Calculated properties

phonons at Γ and the response to a field (r2SCAN+rVV10) predicts that Ga1 Na1 O2 (space group Pna21, no. 33) has an ε_static as supplied to AMSET of 6.1 and an effective PO phonon energy ħω_PO of 66 meV.

rSCAN gives Cu2 Pb1 S4 Zn1 (space group I-42m, no. 121) a density of states N(E) averaged over approximately EF ± 0.2 eV of 0.261 states/eV per atom.

r2SCAN with HSE06 band edges gives H at an interstitial site (H(i)) in ordered CaZr0.5Ti0.5SiO5 (space group P-1, no. 2) (Δμ at the growth limit of lowest defect ΔHf) (remark: further charges may be stable) a defect formation energy of the +1 charge state for EF at the valence band edge of -2.60 eV, a defect formation energy of the 0 charge state for EF at the valence band edge of 1.18 eV and a defect formation energy of the -1 charge state for EF at the valence band edge of 6.70 eV.

PET-MAD-S 1.6 (machine-learned potential) predicts that L12 NbIr3 (+2% strain applied along the [110] axis) has a lowest optical phonon frequency at Γ (imaginary shown as negative) of 112.9 cm^-1.

r2SCAN+rVV10 predicts that the (311) surface of SbSe2 (space group C2/m) has a surface energy γ of 0.35 J/m2.

r2SCAN+U gives elpasolite Rb2NaCrF6 (remark: the magnetic order is undecided) a highest magnetic moment on any atom of 2.41 Bohr magnetons, a Js of 0.24 T and an energy of the lowest non-ferromagnetic order relative to the ferromagnetic state of 0.0 meV per magnetic atom.

r²SCAN predicts that Al2 Cu1 Y1 (space group R-3m, no. 166) has a G of 61.0 GPa, a Young's modulus of 151 GPa, a transverse contraction ratio of 0.24, a volumetric mass density of 4.79 g cm⁻³, an incompressibility K of 95.3 GPa and a universal anisotropy index A^U of 0.11.

r2SCAN+rVV10 predicts that (SnO2)0.851(In2O3)0.064(WO3)0.085 glass (remark: a learned potential made the glass) has a specific heat capacity in the harmonic approximation at 500 K of 0.430 J g⁻¹ K⁻¹ and a specific heat capacity in the harmonic approximation at 600 K of 0.445 J g⁻¹ K⁻¹.

TASK predicts that ordered In0.2Ga0.8As0.4P0.6 (space group R3m, no. 160) has a hole conductivity effective mass (directional harmonic mean) of 0.227 m_e.

r2SCAN+rVV10 with HSE06 band edges predicts that an As self-interstitial (As(i)) in As2 In1 K2 Li1 (space group Cmce, no. 64) has a FWHM at room temperature of the luminescence from hole capture by a centre of charge -1 of 0.25 eV.

r²SCAN predicts that ordered GaP0.75As0.25 (space group R-3m, no. 166) (with the lattice vectors of In4P3As) has a calculated band gap of 0.00 eV. As measured, GaP0.75As0.25 (alloy, F-43m) has a band gap of 2.12 eV (300 K, indirect, single-crystal epitaxial film, optical measurement).

r2SCAN+rVV10 predicts that cubic Pd(111) on monoclinic Cu2SiS3(010), lattice match 2 has a shortest interfacial contact distance of 2.25 Å and a dipole potential step across the interface of 0.290 eV.

an estimate of Ce³⁺'s light (PBEsol ΔSCF and a learned potential's force constants, scaled to measurement) gives Ba1 Ga3 La1 O7 (space group Cmm2, no. 35) an estimated Eem (Ce³⁺, 5d→4f) of 3.36 eV.

r2SCAN with HSE06 band edges gives Cr at the Te position (CrTe) in Al1 O6 Te1 Y1 (space group P-31c, no. 163) (remark: further charges may be stable) a (2−/3−) level relative to the valence band maximum of 4.26 eV, a (2−/3−) level's depth below the conduction band minimum of 1.38 eV, a (3−/4−) level relative to the valence band maximum of 5.42 eV and a (3−/4−) level's depth below the conduction band minimum of 0.21 eV.

r2SCAN+rVV10 gives Na2Mg(SO3)2·2H2O (space group P-1, no. 2) a stiffness coefficient c44 of 17.9 GPa, a stiffness coefficient c55 of 8.4 GPa, a stiffness coefficient c66 of 34.0 GPa, a stiffness coefficient c14 of -4.3 GPa, a stiffness coefficient c15 of 2.5 GPa and a stiffness coefficient c16 of -5.2 GPa.

r²SCAN predicts that SrZn2Al4 (space group Cmmm) has a real dielectric function ε1(633 nm) of -15 and an imaginary dielectric function ε2(633 nm) of 29.

HSE06+SOC gives Ca1 S1 Se1 Sn1 (space group Pmm2, no. 25) a S_undoped(300 K) with DOS scattering of 103 μV K⁻¹, a S_undoped(600 K) with DOS scattering of 64 μV K⁻¹ and a S_undoped(900 K) with DOS scattering of 61 μV K⁻¹.

r2SCAN+rVV10 with HSE06 band edges predicts that Sb on Se's site in Ge4Se9 (space group Pca21) (site 4a at 0.15 0.34 0.48) has a no. of unpaired e⁻ (charge +1) of 0.00, a no. of unpaired e⁻ (charge 0) of 1 and a no. of unpaired e⁻ (charge -1) of 0.00.

r2SCAN with HSE06 band edges gives F at the O position (FO) in Au3 O6 Sc1 (space group P-1, no. 2) (atomic position 2i: 0.24, 0.69, 0.15) (remark: further charges may be stable) a ZPL (h⁺ capture at q = 0) of 1.36 eV, a relaxation energy for hole capture in charge state 0 of 0.42 eV, a mean phonon energy ħω for hole capture at q = 0 of 52 meV and a luminescence band maximum for radiative capture of a hole by the defect with charge 0 of 0.94 eV.

r²SCAN gives Ag2 F8 Mg1 (space group P21/c, no. 14) an Ag RMS displacement per axis at 0 K of 0.039 Å, a Mg RMS displacement per axis at 0 K of 0.054 Å and a F RMS displacement per axis at 0 K of 0.068 Å.

r2SCAN+U predicts that K2 Mn1 O4 (space group Pnma, no. 62) has a per-atom electron population of the occupied K(3p) states of 6.0, an occupied K 3p band centre relative to the VBM of -12.61 eV, a per-atom electron population of the occupied Mn(3d) states of 4.8, an occupied Mn 3d band centre relative to the VBM of -5.23 eV, a per-atom electron population of the occupied O(2p) states of 4.8 and an occupied O 2p band centre relative to the VBM of -3.31 eV.

DD-RSH-CAM gives a F vacancy (VF) in F2 Ge2 Ho3 Li1 O8 (space group C2/c, no. 15) (remark: further charges may be stable; 4f levels left out) a (1+/0) level relative to the valence band maximum of 6.28 eV, a (1+/0) level's depth below the conduction band minimum of 1.81 eV, a (0/1−) level relative to the valence band maximum of 7.32 eV and a (0/1−) level's depth below the conduction band minimum of 0.78 eV.

r²SCAN gives Ag1 Ir1 Mg5 (space group P4/mmm, no. 123) a bare plasma frequency ωpl of 5.77 eV, an rms band velocity at the Fermi level of 8.68 ×10⁵ m/s, a figure of merit ρ0λ of 13.6 ×10⁻¹⁶ Ω m², a lowest Drude plasma frequency of 5.39 eV, a ħω_p (max) of 5.94 eV and a product of resistivity and electron mean free path along the most favourable axis of 12.7 ×10⁻¹⁶ Ω m².

r2SCAN shifted to the HSE06 gap predicts that Ca4 Ge1 N4 (space group P21/c, no. 14) has a refractive index n (λ → ∞) of 2.29, an optical dielectric constant of 5.23, a refractive index n (λ = 589 nm) of 2.43, a long-wavelength birefringence of 0.079, a Δn at 589 nm of 0.107 and a direct absorption onset at α = 1 μm⁻¹ of 2.55 eV.

r2SCAN+rVV10 gives Al0.45Sr0.27Si0.23Ba0.05O0.853N0.401 glass (remark: a learned potential made the glass) a ⟨Z*⟩ of Al of 2.51 e, a ⟨Z*⟩ of Ba of 2.64 e, a ⟨Z*⟩ of N of -2.26 e, a ⟨Z*⟩ of O of -1.97 e, a ⟨Z*⟩ of Si of 2.91 e and a ⟨Z*⟩ of Sr of 2.46 e.

r2SCAN+rVV10 shifted to the HSE06 gap predicts that Br2 Cl2 Cu1 K2 (space group Cmmm, no. 65) has a calculated absorption onset energy minus bandgap of 0.14 eV, a direct absorption onset at α = 10 μm⁻¹ of 2.56 eV, a coefficient of direct absorption for 589 nm light of 0.00 per μm and an ideal PCE at 0.5 μm absorber thickness (direct transitions only) of 7.0 %.

r2SCAN+rVV10 predicts that cubic SrTl(111) on SiO2(101) (I-42d) has a shortest interfacial contact distance of 2.40 Å.

r²SCAN gives Ca1 Ni5 (space group P6/mmm, no. 191) a minimum Ni–Ni interatomic distance of 2.40 Å and a Ca–Ni nearest-neighbor distance of 2.82 Å.

r2SCAN with HSE06 band edges gives Mg at the Ga position (MgGa) in As1 Cu1 Ga2 Se2 (space group I-4m2, no. 119) a (0/1−) level relative to the valence band maximum of 0.05 eV and a (0/1−) level's depth below the conduction band minimum of 0.83 eV.

r²SCAN gives Cd2 Mg1 O3 (space group Cmc21, no. 36) a B/G of 4.36, a longitudinal sound velocity of 5.07 km/s, a transverse acoustic velocity of 2.12 km/s, an average elastic wave velocity vm of 2.40 km/s, a Debye temperature (ΘD) of 293 K and a glass limit of κ_lat of 0.87 W/m-K.

DD-r2SCANH gives Ca3 In3 O14 Sn2 V1 (space group P321, no. 150) (remark: doubtful) an imaginary part of the refractive index at 589 nm of 0.000.

r2SCAN+rVV10 gives Ce1 Li1 Po2 (space group R-3m, no. 166) an effective mass of electrons in the (001) plane of 11 m_e and an electron effective mass me* along the c direction of 21 m_e.